Calculations on Rb8AuIn11 (R-3c) with DFT (r2SCAN) yield an electronic permittivity by r2SCAN of 9.79.
Calculations on Ti6BSi2 (P-62m) with BLYP yield a density of states within about 0.2 eV of the Fermi level of 0.796 states/eV per atom.
With r2SCAN+rVV10, we obtain for AgAuGa2Se4 (I-4) a distance to the next valence band of 0.20 eV.
With DFT (r2SCAN), we obtain for Ra3CoN3 (P63/m) a volume of 25.0 Å³ per atom.
Calculations on PuMoF6 (C2/m) with r2SCAN+U yield an energy above hull of 95 meV/atom and a density of 6.77 g/cm³.
With r2SCAN+rVV10, we obtain for AgAsSe2 (R-3) a mean Bader charge (Ag) of 0.36 e, a mean Bader charge (As) of 0.50 e and a mean Bader charge (Se) of -0.43 e.
With r2SCAN with HSE06 band edges, we obtain for Mg on Os's site in LiMg4Os2H13 (P63/mmc) a transition level above valence band (+2/0) of 2.50 eV and a transition level below conduction band (+2/0) of 2.09 eV.
Calculations on MoRuGe4 (P21/m) with DFT (r2SCAN) yield a lattice constant a of 6.307 Å, a lattice constant b of 3.530 Å, a lattice constant c of 8.370 Å, a density of 8.693 g/cm³, a mean distance to the nearest neighbour of 2.573 Å and a β of the conventional cell of 91.54 °.
With hybrid DFT (HSE06), we obtain for ScGeTaO6 (P42nm) a calculated band gap of 4.06 eV.
Calculations on Sr2Pd3Ga4Ge (P-4m2) with DFT (r2SCAN) yield a quadrupole coupling size (Ge) of 46.4 MHz and a highest NQR line (Ge) of 7.74 MHz.
Calculations on substitutional nitrogen on the oxygen site (N_O) in NbO(AsO4) (P4/n) (Wyckoff site 8g, x = 0.05, y = 0.7, z = 0.77, growth conditions minimizing the defect's E_form) with r2SCAN with HSE06 band edges (remark: further charges may be stable) yield a formation energy with Fermi level in mid gap of 4.13 eV.
Calculations on CeYS2F2 (P4mm) with DFT (r2SCAN) yield an interband ε2 (0.5 eV) of 1.1, an interband ε2 (0.75 eV) of 0.56, an interband ε2 (1 eV) of 0.48, an interband ε2 (1.25 eV) of 0.28, an interband ε2 (1.5 eV) of 0.19 and an interband ε2 (2 eV) of 0.18.
With r2SCAN shifted to the HSE06 gap + SOC, we obtain for AgBiP2Se6 (R-3) a calculated onset above band gap of 0.04 eV, an onset of direct absorption at 10 per μm of 1.93 eV, a direct absorption at 589 nm of 20 per μm and an efficiency of an ideal solar cell 0.5 μm thick by direct absorption of 28.3 %.
With HISS, we obtain for lithium gallate (I-42d) a calculated band gap by HISS of 6.05 eV and a calculated excess of the least direct gap over the band gap by HISS of 0.00 eV. Experiment gives LiGaO2 (Pna21) a band gap of 5.6 eV (powder, optical band gap).
With G0W0@r2SCAN, before the exciton, we obtain for Li2ZrTeO6 (R3) a calculated band gap by G0W0, before the exciton of 5.59 eV.
With DFT (r2SCAN), we obtain for CoNi (P4/nmm) a magnetisation of 1.40 T and a spin polarisation at Fermi level of -67 %. As measured, Co0.5Ni0.5 (alloy, fcc, Fm-3m) has a saturation moment per atom of 1.173 μB (298 K).
Calculations on CsLi2UBr6 (C2/c) with r2SCAN+U yield an electrons per atom (filled shells, Cs 5p) of 6.0, a band centre from the valence band top (filled shells, Cs 5p) of -8.83 eV, an electrons per atom (filled shells, U 6d) of 1.7, an electrons per atom (filled shells, U 5f) of 3.2, a band centre from the valence band top (filled shells, U 5f) of -0.10 eV and an electrons per atom (filled shells, Br 4p) of 5.5.
With DFT (PBEsol), we obtain for a neutral missing palladium atom (V_Pd) (site 1 of 7) in Pt2Pd13 (P-1) (supercell of 30 atoms) a density of states within about 0.4 eV of the Fermi level of 1.657 states/eV per atom.
With SOGGA, we obtain for LaNbO4 (P2/c) a calculated band gap of 3.36 eV. Experimentally, LaNbO4 (monoclinic fergusonite, C2/c) has a band gap of 4.35 eV (powder, UV-vis diffuse reflectance).
Calculations on Nb3V(PO4)6 (P1) with r2SCAN+U shifted to the HSE06 gap yield a calculated onset above band gap of 0.03 eV, an onset of direct absorption at 10 per μm of 4.81 eV, a direct absorption at 589 nm of 0.00 per μm and an efficiency of an ideal solar cell 0.5 μm thick by direct absorption of 7.0 %.
Calculations on a neutral missing indium atom (V_In) (next to 1 Ga, 4 In and 7 Mg) in ordered Mg2In2.5Ga0.5 (P-1) (30-atom cell, chemical potentials of the pure elements) with DFT (r2SCAN) yield a defect formation energy of 0.62 eV.
Calculations on VFe2Ir (P4/mmm) with DFT (r2SCAN) yield a permittivity at 633 nm (ε1) of 13 and a permittivity at 633 nm (ε2) of 54.
With MACE-MPA-0 (machine-learned potential), we obtain for Mg5Zr4 (I4/mmm) a bulk modulus of 51 GPa.
Calculations on Sr2Cu3O5 (Cmmm) with hybrid DFT (HSE06) (remark: without scattering by spins) yield a lattice thermal conductivity along a at 300 K by the Boltzmann equation in HSE06 of 8.88 W/(m K), a lattice thermal conductivity along b at 300 K by the Boltzmann equation in HSE06 of 6.03 W/(m K), a lattice thermal conductivity along c at 300 K by the Boltzmann equation in HSE06 of 4.45 W/(m K), a mean lattice thermal conductivity with one isotope of each element at 300 K by the Boltzmann equation in HSE06 of 6.48 W/(m K) and a lattice thermal conductivity in its best direction at 300 K by the Boltzmann equation in HSE06 of 8.88 W/(m K).
Calculations on electrons in pyrargyrite silver thioantimonite with HSE06 + SOC yield a highest power factor over relaxation time (with a coefficient of at least 100 microvolt per K, 300 K) of 9.5 ×10¹⁰ W/(m K² s).
With DFT (r2SCAN), we obtain for Y4BSe2S (I-4m2) a plasma frequency of 3.33 eV, a rms Fermi velocity of 6.33 ×10⁵ m/s, a resistivity times mean free path of 28.8 ×10⁻¹⁶ Ω m², a lowest plasma frequency of 2.84 eV, a highest plasma frequency of 3.55 eV and a resistivity times mean free path along best axis of 26.5 ×10⁻¹⁶ Ω m².
With r2SCAN+rVV10, we obtain for a Zr5Te6(10-10)/HfSi(001) stack a work of separation of 2.11 J/m², a shortest distance across of 2.55 Å and a contact potential of 0.47 eV.
With DFT (PBEsol), we obtain for ordered ZnSnS0.5Se0.5Te (R3m) an energy of formation of -0.30 eV per atom.
Calculations on Sn on In's site in InGa7O12 (P-1) with hybrid DFT (HSE06) yield a transition level above valence band (+1/0) of 3.91 eV and a transition level below conduction band (+1/0) of 0.03 eV.
With DFT (r2SCAN), we obtain for β-tin tungstate (remark: without LO-TO splitting) a top optical phonon of 972 cm⁻¹. Measurements on it find a highest zone-centre phonon of 955.8 cm⁻¹ (Raman and infrared spectroscopy).
With DFT (r2SCAN), we obtain for strontium bismuth tantalate (Aea2) (remark: signs depend on the cell's orientation) a second-harmonic coefficient (d33) of -6.27 pm/V, a second-harmonic coefficient (d31) of -4.21 pm/V and a second-harmonic coefficient (d32) of 0.20 pm/V.
Calculations on Hf3Pb (Pm-3m) with DFT (PBEsol) (remark: without LO-TO splitting) yield a top optical phonon of 141 cm⁻¹.